Calculated properties

1. SiC:H glass (32 at.% Si, 63 at.% C and 5 at.% H, density 2.841 g/cm³): r²SCAN+rVV10 (remark: a learned potential made the glass; this method failed its lab check; its conductivities tend to be low) AF thermal conductivity at room temperature 1.27 W/(m·K), thermal diffusivity (300 K) 0.598 mm²/s
2. ThPtIn in P-62m: DFT-r2SCAN D_calc 12.88 g/cm³, decomposition energy ΔE_d (compound minus competing phases) -56 meV atom⁻¹, cohesive energy (E_coh) 5.76 eV/atom, total density of states (TDOS) at E_F 0.41 per eV per atom
3. C13H10BF2N3 in Cc: DFT-HSE06 calculated direct gap E_g^dir 2.38 eV, calculated band-gap energy (incl. SOC) 2.35 eV
4. Sr2Pd3InGe4 in C222, Sb substituting for Ge (site 2 of 3), 1 in 12: optB88-vdW near-Fermi-level density of states (DOS, window half-width ≈ 0.4 eV) 0.429 states/eV per atom
5. Mg3Sr2H10 in C2/m: DFT-HSE06 ion-clamped dielectric constant 3.95, n 1.99, double refraction 0.022, below-bandgap Fresnel reflectance 0.109, electronic polarisability 20.3 Å³ per formula unit
6. Sc2GeO5 in C2/c: DFT-r2SCAN dimensionless Fröhlich coupling strength for electrons 2.89, polaron binding energy E_pol (electron) 185 meV, electron-polaron mass m_pol 1.4 mₑ, average ħω_LO 62 meV
7. M-YTaO4 in C2/c, interstitial Y, in the growth that favours it most: r²SCAN with HSE06 band edges E_form at the VBM (q = +3) -6.06 eV, E_form at the VBM (q = +2) -2.36 eV, E_form at the VBM (q = +1) 1.76 eV, E_form at the VBM (q = 0) 6.49 eV
8. SiC(111)B [F-43m]/BP(111)A heterostructure, coincidence cell 3: r²SCAN+rVV10 with dielectric-dependent hybrid r²SCAN band edges (remark: not checked against measurements) barrier height for holes going from the film to the substrate -1.97 eV, barrier height for electrons going from the substrate to the film -1.37 eV
9. NbVWMo2 in P21/m: DFT-r2SCAN stiffness coefficient c46 -24.4 GPa
10. LiSr2BeB3O8 in P2_1/c, at 300 K: DFT-r2SCAN lattice thermal conductivity along the a axis within a single 100 nm grain 0.95 W/(m·K), intragranular κ_lat along the b axis (grain size 100 nm) 1.2 W/(m·K), intragranular κ_lat along the c axis (grain size 100 nm) 0.96 W/(m·K)
11. Au5Pd6Te in Immm: DFT-r2SCAN bare Drude plasma energy 4.23 eV, minimum unscreened ħω_p over polarizations 3.89 eV, localised surface plasmon Q factor (−ε_1/ε_2) for 633 nm light 0.39, solar-weighted absorptance of an optically thick sample 37 %, T_vis of a 10 nm film 28 %, hyperbolic window width 0.00 eV
12. SnY6Se2S3 in C2/m: DFT-r2SCAN hyperbolic window width 0.00 eV, mean interband ε″ (800–2500 nm) 25
13. Ta2MgO6 in Imm2: PBE0 mean atomic volume 12.0 Å^3/atom; vs measured: Ta2MgO6 (P42/mnm): volume 11.38 Å³/atom (diffraction)
14. Cu2PtPd3 in Cmmm: DFT-r2SCAN total DOS at the Fermi energy calculated with SOC 1.02 per eV per atom
15. Ba2Si5N8 in Pmn2_1, C-on-N substitution, site 2a at 0 0.58 0.1: r²SCAN with HSE06 band edges (remark: further charges may be stable) ZPL energy for electron capture by the 0 charge state 2.69 eV, Franck-Condon shift d_FC for capture of an electron by a center of charge 0 0.85 eV, mean phonon energy E_ph for capture of an electron by the 0 charge state 82 meV, lower limit on the Huang–Rhys factor for electron capture by a center of charge 0 10.3, classical barrier for nonradiative electron capture in the 0 charge state 1.01 eV, peak photon energy emitted if electron capture by the 0 charge state is radiative 1.84 eV
16. Ga2Au2ScY in P-3m1, on the lattice of YScCu2Ga2: MGGAC near-Fermi-level density of states (DOS, window half-width ≈ 0.2 eV) 0.333 states/eV per atom